Calculations on Cr2S2IBr in Pmm2 with r²SCAN+rVV10 yield an isochoric heat capacity (50 K) of 37.8 J/(mol K), an isochoric heat capacity (100 K) of 79.8 J/(mol K), an isochoric heat capacity (200 K) of 122.4 J/(mol K), an isochoric heat capacity (298 K) of 136.2 J/(mol K), an isochoric heat capacity (600 K) of 145.8 J/(mol K) and an isochoric heat capacity (1000 K) of 148.2 J/(mol K).
With r²SCAN+U, we obtain for NaCrGe2O6 in C2/c an isochoric heat capacity (50 K) of 22 J/(mol K), an isochoric heat capacity (100 K) of 72 J/(mol K), an isochoric heat capacity (200 K) of 143 J/(mol K), an isochoric heat capacity (298 K) of 182 J/(mol K), an isochoric heat capacity (600 K) of 226 J/(mol K) and an isochoric heat capacity (1000 K) of 240 J/(mol K).
With r²SCAN+rVV10, we obtain for Ba3Al2As4 in Pnma an isochoric heat capacity (50 K) of 90.0 J/(mol K), an isochoric heat capacity (100 K) of 154.8 J/(mol K), an isochoric heat capacity (200 K) of 198.9 J/(mol K), an isochoric heat capacity (298 K) of 212.4 J/(mol K), an isochoric heat capacity (600 K) of 221.4 J/(mol K) and an isochoric heat capacity (1000 K) of 223.2 J/(mol K).
With r2SCAN, we obtain for Ca3TeO6 in P21/c an isochoric heat capacity (50 K) of 25 J/(mol K), an isochoric heat capacity (100 K) of 79 J/(mol K), an isochoric heat capacity (200 K) of 154 J/(mol K), an isochoric heat capacity (298 K) of 193 J/(mol K), an isochoric heat capacity (600 K) of 232 J/(mol K) and an isochoric heat capacity (1000 K) of 243 J/(mol K).
Calculations on CeNa2K2O4 in No. 12 with r2SCAN yield an isochoric heat capacity (50 K) of 37.8 J/(mol K), an isochoric heat capacity (100 K) of 102.6 J/(mol K), an isochoric heat capacity (200 K) of 172.8 J/(mol K), an isochoric heat capacity (298 K) of 197.1 J/(mol K), an isochoric heat capacity (600 K) of 216.9 J/(mol K) and an isochoric heat capacity (1000 K) of 221.4 J/(mol K).
With r2SCAN, we obtain for Mn2C in Pnnm an isochoric heat capacity (50 K) of 7.2 J/(mol K), an isochoric heat capacity (100 K) of 25.2 J/(mol K), an isochoric heat capacity (200 K) of 47.4 J/(mol K), an isochoric heat capacity (298 K) of 58.5 J/(mol K), an isochoric heat capacity (600 K) of 69.9 J/(mol K) and an isochoric heat capacity (1000 K) of 72.9 J/(mol K).
With r²SCAN+U, we obtain for spinel Cr2CoO4 in No. 227 an isochoric heat capacity (50 K) of 8.4 J/(mol K), an isochoric heat capacity (100 K) of 35.7 J/(mol K), an isochoric heat capacity (200 K) of 92.4 J/(mol K), an isochoric heat capacity (298 K) of 126.0 J/(mol K), an isochoric heat capacity (600 K) of 159.6 J/(mol K) and an isochoric heat capacity (1000 K) of 168.7 J/(mol K). Experimentally, it has a heat capacity of 130.1 J/(mol K) (powder, 298.15 K, DSC).
Calculations on CaLiAs in No. 62 with r2SCAN yield an isochoric heat capacity (50 K) of 15.6 J/(mol K), an isochoric heat capacity (100 K) of 39.3 J/(mol K), an isochoric heat capacity (200 K) of 60.3 J/(mol K), an isochoric heat capacity (298 K) of 67.5 J/(mol K), an isochoric heat capacity (600 K) of 72.9 J/(mol K) and an isochoric heat capacity (1000 K) of 74.1 J/(mol K).